Calculated properties

Q: What does r²SCAN+SOC give for Sr2Y2AgAuSe6 (Amm2)?
A: The formation energy is -1.72 eV/atom.

Task: estimate the rVV10 result for gallium-site lead (Pb_Ga) in GaSBr (Pmn21) (on 1 of 8 sublattice sites).
Answer: substitution energy 1.66 eV

Task: estimate the HSE06 result for a neutral silicon-on-germanium antisite defect (Si_Ge) (site 2 of 2) in ordered Sn0.25Si0.25Ge0.5 (Pmc21) (32-atom supercell, elemental reference states).
Answer: formation energy 0.13 eV

Task: estimate the r²SCAN+U+rVV10 result for Tl2MoSCl5 (I4mm).
Answer: energy above hull 114 meV/atom, density 5.16 g/cm³ and formation energy with spin-orbit coupling -0.959 eV/atom

Task: estimate the r²SCAN result for Cs2EuO2 (Pbcn).
Answer: density 5.62 g/cm³, energy above competing phases 140 meV/atom and cohesive energy 3.68 eV/atom

Task: estimate the HSE06 with spin–orbit coupling result for holes in KLi6TaO6 (R-3m).
Answer: Seebeck coefficient at 600 K (doping 1e+18 per cm³) 710 μV/K, Seebeck coefficient at 600 K (doping 1e+19 per cm³) 513 μV/K, Seebeck coefficient at 600 K (doping 1e+20 per cm³) 320 μV/K and Seebeck coefficient at 600 K (doping 1e+21 per cm³) 170 μV/K

Q: What does r²SCAN give for Y2NiCu (Amm2)?
A: The permittivity at 633 nm (ε1) is -4.5 and the permittivity at 633 nm (ε2) is 16.

Q: What does r²SCAN give for Ag8ZnAl2 (C2/m)?
A: The formation energy is -0.03 eV/atom.

Task: estimate the r²SCAN result for Sc2Co5NiB2 (P4/mbm).
Answer: nearest neighbours (Co–B) 2.07 Å, nearest neighbours (Co–Ni) 2.45 Å and nearest neighbours (Sc–B) 2.47 Å

Task: estimate the r²SCAN+rVV10 with HSE06 band edges result for a bilayer with MoSTe on top of PtSTe.
Answer: electron barrier from the lower sheet into the upper 0.389 eV

Task: estimate the r²SCAN+rVV10 result for La2PtTe (P63/mmc).
Answer: interband ε2 (3 eV) 9.1 and interband ε2 (5 eV) 7.2

Q: What does r²SCAN with HSE06 band edges give for the argon interstitial (Ar_i) in baddeleyite-type HfO2?
A: The zero phonon line (electron capture at charge +2) is 3.98 eV and the relaxation energy (electron capture at charge +2) is 3.38 eV.

Task: estimate the r²SCAN+rVV10 result for VBr4F6 (P21/c).
Answer: energy above hull 0.0 meV/atom, cohesive energy 3.22 eV/atom and density 3.88 g/cm³

Q: What does r²SCAN give for Y2Al3Si2 (C2/m) (biaxial ε∥ = -1.2%, (100) plane)?
A: The lattice constant a is 10.21 Å, the lattice constant b is 3.992 Å, the lattice constant c is 6.533 Å, the density is 3.999 g/cm³, the mean distance to the nearest neighbour is 2.626 Å and the shortest distance from Si to its first shell of neighbours is 2.370 Å.
Experiment gives Y2Al3Si2 (C2/m) a = 10.22, b = 4.035, c = 6.617 Å (X-ray diffraction, on the paper's own axes).

Task: estimate the r²SCAN with spin–orbit coupling result for Mn3Pd3Au2 (Pmmm).
Answer: magnetic anisotropy constant 0.40 MJ/m³, magnetic anisotropy energy 0.10 meV per magnetic atom, magnetic anisotropy field 2.1 T, magnetic hardness parameter 1.52, bound on the energy product 43 kJ/m³ and spin magnetisation 0.46 T

Q: What does HSE06 give for Sr3AlO4F (Pnma)?
A: The theoretical least direct gap is 6.14 eV.

Task: estimate the r²SCAN result for ordered Mg0.75Zn0.25O (P4/mmm).
Answer: hole mass (in the ab plane) 0.58 m_e

Task: estimate the r²SCAN result for Fe2NiAl4 (I4/mmm).
Answer: magnetic moment 0.00 μB/atom

Task: estimate the r²SCAN+rVV10 result for Rb3Y3HfS8 (R-3m).
Answer: electron density of states mass 0.66 m_e, effective density of conduction states at 300 K 1.4e+19 per cm³, distance to the next conduction band 0.26 eV, hole mass 0.90 m_e, hole density of states mass 2.1 m_e and effective density of valence states at 300 K 7.7e+19 per cm³

Task: estimate the r²SCAN result for BaAg2InSe4 (I-42m).
Answer: formation energy -0.90 eV/atom

Q: What does r²SCAN+rVV10 shifted to the HSE06 gap give for C17H21N (P-1)?
A: The refractive index at long wavelengths is 1.70, the electronic permittivity is 2.90, the refractive index at 589 nm is 1.73, the birefringence at long wavelengths is 0.176, the birefringence at 589 nm is 0.200 and the Abbe number is 35.

Task: estimate the r²SCAN result for CaIrGe3 (I4mm).
Answer: phonon energy below which half of the resistivity at 77 K lies 11 meV

Task: estimate the r²SCAN result for ScGa(BO3)2 (R-3).
Answer: field gradient Vzz (O) -7.23 ×10²¹ V/m², field gradient's asymmetry (O) 0.67, quadrupole coupling size (O) 4.47 MHz and highest NQR line (O) 1.25 MHz

Task: estimate the r²SCAN result for a (010) slab of Mg3Ga2Al (film thickness ca. 7 Å, Miller indices {001} in the underlying tetragonal lattice, Cd substitution at the outermost Mg positions).
Answer: density of states within about 0.2 eV of the Fermi level 0.417 states/eV per atom

Q: What does r²SCAN give for HfCrIn5 (P4/mmm)?
A: The magnetic moment is 0.00 μB/atom.

Task: estimate the r²SCAN result for Y3PuGe3 (R3c).
Answer: bulk modulus 67 GPa

Q: What does r²SCAN give for Tl3Sc(AsO4)2 (P-3m1)?
A: The field gradient Vzz (Sc) is 1.13 ×10²¹ V/m², the field gradient's asymmetry (Sc) is 0.00, the quadrupole coupling size (Sc) is 6.00 MHz, the highest NQR line (Sc) is 1.29 MHz, the field gradient Vzz (As) is -5.45 ×10²¹ V/m² and the field gradient's asymmetry (As) is 0.00.

Task: estimate the r²SCAN result for Hg substituting for Al in Zr3AlC2 MAX phase (P63/mmc) (1 in 6).
Answer: lattice constant a 3.340 Å, lattice constant c 19.98 Å, mean distance from the doped site to its 12 nearest neighbours 3.218 Å and change in volume per atom 0.526 %

Q: What does r²SCAN give for TiNi4Cu (F-43m) (remark: doubtful)?
A: The density of states within about 0.2 eV of the Fermi level is 0.578 states/eV per atom.

Task: estimate the r²SCAN result for LaRuGa2 (Pnma).
Answer: electrons per atom (filled shells, Ga 4s) 1.0, band centre from the Fermi level (filled shells, Ga 4s) -6.99 eV, electrons per atom (filled shells, Ga 4p) 2.0 and band centre from the Fermi level (filled shells, Ga 4p) -3.02 eV

Q: What does r²SCAN give for CuRhSe2 (P21/m)?
A: The electrons per atom (filled shells, Cu 3d) is 9.7, the band centre from the valence band top (filled shells, Cu 3d) is -2.22 eV, the electrons per atom (filled shells, Rh 4d) is 8.0, the band centre from the valence band top (filled shells, Rh 4d) is -2.50 eV, the electrons per atom (filled shells, Se 4p) is 4.4 and the band centre from the valence band top (filled shells, Se 4p) is -3.61 eV.

Task: estimate the r²SCAN0 result for Cs2LiCl3 (Pnma) (remark: the crystal is unstable).
Answer: width of the voltage window against Li 4.13 V